First-principles data

[r²SCAN] KV2Br2Cl4 in C2, no. 5: mean distance from Cl to its 2 nearest neighbours = 2.421 Å, mean distance from Br to its 2 nearest neighbours = 2.611 Å
[r²SCAN] α-Al4SiC4: electron Frohlich coupling = 0.532, electron polaron binding = 48 meV, electron polaron mass = 0.37 m_e, mean longitudinal polar phonon = 90 meV
[r2SCAN+rVV10] CaFe2P2 in I4/mmm, no. 139: largest atomic moment = 2.14 μB, magnetisation = 0.00 T, size of the spin polarisation at Fermi level = 0.00 %, lead of parallel spins over the best other order = -33 meV per magnetic atom
[HSE06 + spin-orbit coupling] BaAgP in P63/mmc, no. 194: undoped Seebeck coefficient (a, 600 K) = 306 μV/K, undoped Seebeck coefficient (a, 900 K) = 210 μV/K
[r²SCAN] HfAgB in Cmcm, no. 63 (remark: metallic, and in good metals electrons carry most of the heat): bulk over shear modulus = 1.56, longitudinal sound speed = 5.16 km/s, transverse sound speed = 3.03 km/s, mean sound speed = 3.36 km/s, Debye temperature = 415 K, minimum lattice thermal conductivity = 1.1 W/(m K)
[r2SCAN+U and HSE06] VO2 in Pbca, no. 61: electronic permittivity = 6.53, ionic permittivity = 19.8, refractive index = 2.55, birefringence = 0.231, reflectance below the gap = 0.191, electronic polarisability = 4.76 Å³ per formula unit [lab value: VO2 (P21/c): electronic permittivity 12 (295 K, infrared micro-transmission), refractive index 2.51 (at 630 nm)]
[HSE06] glassy HfO (atomic ratio Hf:O = 33.3:66.7), substitutional Si impurity at the Hf site, average over sites (remark: this method failed its lab check; a learned potential made the glass; the carrier often lies away from the defect): transition level above valence band (0/-1) = 4.93 eV, transition level below conduction band (0/-1) = 0.69 eV, transition level above valence band (-1/-2) = 4.49 eV, transition level below conduction band (-1/-2) = 1.12 eV
[r2SCAN+U] CaV2O4 in P21/c: calculated least direct gap = 1.24 eV [lab value: CaV2O4 (Pnma): optical gap 0.07 eV (onset of optical conductivity, optical conductivity from reflectivity)]
[HSE06] ZnO, vacant Zn site neighboring a substitutional S impurity at the O site (remark: S_O–v_Zn can rearrange into a lower defect): net spin moment (charge +1) = 1 μB, net spin moment (charge 0) = 0 μB, net spin moment (charge -2) = 0 μB
[r²SCAN] N-melilite (Y2Si3O3N4): largest longitudinal e = 0.36 C/m², largest longitudinal d = 2.0 pC/N, largest shear d = 4.8 pC/N, size of hydrostatic d = 0.0 pC/N, largest longitudinal g = 17.2 mV m/N, largest thickness coupling k2 = 0.4 %
[GGA-PBEsol] Zn3Al2S5Se in R3, no. 146, -0.5% equibiaxial strain in (0001): lowest optical phonon at the zone centre (negative if imaginary) = 74.70 cm⁻¹, mean electronic relative permittivity = 5.778, long-wavelength refractive index (mean over directions) = 2.404, birefringence (extraordinary less ordinary index) = 0.030
[r2SCAN+rVV10] glassy Ge–Se–S (25 at.% Ge, 8 at.% Se and 67 at.% S) (remark: a learned potential made the glass): harmonic heat capacity (100 K) = 0.280 J/(g K), harmonic heat capacity (150 K) = 0.366 J/(g K), harmonic heat capacity (200 K) = 0.421 J/(g K), harmonic heat capacity (250 K) = 0.456 J/(g K), harmonic heat capacity (300 K) = 0.479 J/(g K), harmonic heat capacity (400 K) = 0.504 J/(g K)